orthorhombic AgMg2InS4 in Cmmm, (221) surface; r²SCAN; surface energy: 0.6 J/m2
monoclinic Ag2HgSiTeS3 in Cm; r²SCAN+rVV10; energy above hull: 68 meV/atom; cohesive energy: 3.27 eV/atom; density: 5.84 g/cm³; formation energy with spin-orbit coupling: -0.319 eV/atom
orthorhombic GeB2S4 in Cccm; r²SCAN; electrons per atom (filled shells, Ge 4s): 2.0; band centre from the valence band top (filled shells, Ge 4s): -6.73 eV; electrons per atom (filled shells, Ge 4p): 1.7; electrons per atom (filled shells, B 2p): 2.3; electrons per atom (filled shells, S 3p): 4.3; band centre from the valence band top (filled shells, S 3p): -3.29 eV
trigonal Ca4Bi2O9 in P-3c1; r²SCAN; formation energy: -2.3 eV/atom
Rh2FeSi in Cmcm; r²SCAN; net magnetic moment: 1.0 μB/atom
Ti4B4CO in R3m; r²SCAN; resistivity at 300 K of a square wire 8 nm wide in r2SCAN: 32.5 μΩ cm
Ga5P3Se3 in Pmm2, Mn on Ga's site; HSE; transition level above valence band (0/-1): 0.43 eV; transition level below conduction band (0/-1): 1.16 eV
cubic KBa4Sb3O12 in Im-3m; r²SCAN; volume: 15 Å³/atom
KBa3IrO6 in R-3c; r²SCAN; elastic constant (C11): 135 GPa; elastic constant (C12): 63.6 GPa; elastic constant (C13): 47.6 GPa; elastic constant (C33): 137 GPa; elastic constant (C44): 39.5 GPa; elastic constant (C14): -3.2 GPa
trigonal Hf2TiS6 in P-3m1, (0001) biaxial strain, ε = -1%; rVV10; calculated smallest direct gap: 0.486 eV
tetragonal CoNi2Al3 in P4/mmm; r²SCAN; interband ε2 (3 eV): 11; interband ε2 (5 eV): 9.3
amorphous Hf-Y-Al-O (cation ratio Hf:Y:Al = 44:31:25); r²SCAN (remark: a learned potential made the glass); static dielectric constant: 16.762
trigonal PtAlRhO6 in P-31c; r²SCAN; plasma frequency: 1.83 eV; rms Fermi velocity: 2.56 ×10⁵ m/s; resistivity times mean free path: 39.0 ×10⁻¹⁶ Ω m²; lowest plasma frequency: 1.66 eV; highest plasma frequency: 2.13 eV; resistivity times mean free path along best axis: 31.2 ×10⁻¹⁶ Ω m²
μ-Nb6Co7 in R-3m; r²SCAN; bulk modulus: 200 GPa
hematite (ferric oxide); PBEsol+U (remark: without LO-TO splitting); highest zone-center phonon frequency: 633 cm-1; vs experiment: highest zone-centre phonon = 614 cm⁻¹ (corundum-type alpha, powder, Raman)
1L-MoSe2/niobium(110) interface; r²SCAN+rVV10 with HSE06 band edges (remark: this method failed a lab check: a barrier's change between two contacts, against spectra); electron barrier: 0.76 eV; hole barrier: 1.045 eV
HgCdSe2 in Cm, holes; r²SCAN+SOC (remark: The undoped crystal's own electrons and holes change the coefficient by 10 μV/K or more up to 10¹⁹ per cm³ at 300 K, up to 10¹⁹ at 600 K and up to 10²⁰ at 900 K, and the second set's often at heavier doping and lower temperature too. Those values, of which some even have their sign reversed, hang on the gap, and on giving electrons and holes the same relaxation time. r2SCAN usually makes a gap too narrow. HSE06 gives these bands a gap of 0.54 eV); Seebeck coefficient at 600 K (doping 1e+18 per cm³): -80 μV/K; Seebeck coefficient at 600 K (doping 1e+19 per cm³): 162 μV/K; Seebeck coefficient at 600 K (doping 1e+20 per cm³): 216 μV/K; Seebeck coefficient at 600 K (doping 1e+21 per cm³): 92 μV/K
orthorhombic TlPbPSe4 in Pna21; r²SCAN+rVV10; spontaneous polarisation: 10.3 μC/cm²; switching barrier upper bound: 3.3 meV/atom; polar well depth upper bound: 3.3 meV/atom; ideal switching field upper bound: 2.8 MV/cm; non-polar reference's energy above the crystal: 3.3 meV/atom
CrNbO4 in C2/m; r²SCAN+U; calculated band gap: 2.5 eV; vs experiment: CrNbO4 (alloy, P42/mnm): band gap = 2.39 eV (UV-vis diffuse reflectance)
cubic ordered Cs0.25Li0.75TaO3 in Im-3; SevenNet-l3i5 (machine-learned potential); bulk modulus: 114 GPa
orthorhombic YHfAu6 in Pmm2; r²SCAN; interband ε2 (0.5 eV): 85; interband ε2 (0.75 eV): 53; interband ε2 (1 eV): 34; interband ε2 (1.25 eV): 25; interband ε2 (1.5 eV): 17; interband ε2 (2 eV): 14
orthorhombic FePd5Cu6 in Immm; r²SCAN; field gradient Vzz (Fe): 5.29 ×10²¹ V/m²; field gradient's asymmetry (Fe): 0.04
Ir7Ni in Fm-3m, +1.5% uniaxial strain along [110]; GGA-PBEsol; density: 21.03 g/cm³; mean distance to the nearest neighbour: 2.686 Å; shortest distance from Ni to its first shell of neighbours: 2.686 Å; longest distance from Ni to its first shell of neighbours: 2.730 Å; mean transverse strain: -0.365 %
orthorhombic Pd2Pt2Ni3 in Cmmm, in the Co2Pt2Ni3 lattice; PBEsol+DMFT; calculated band gap: 0.0 eV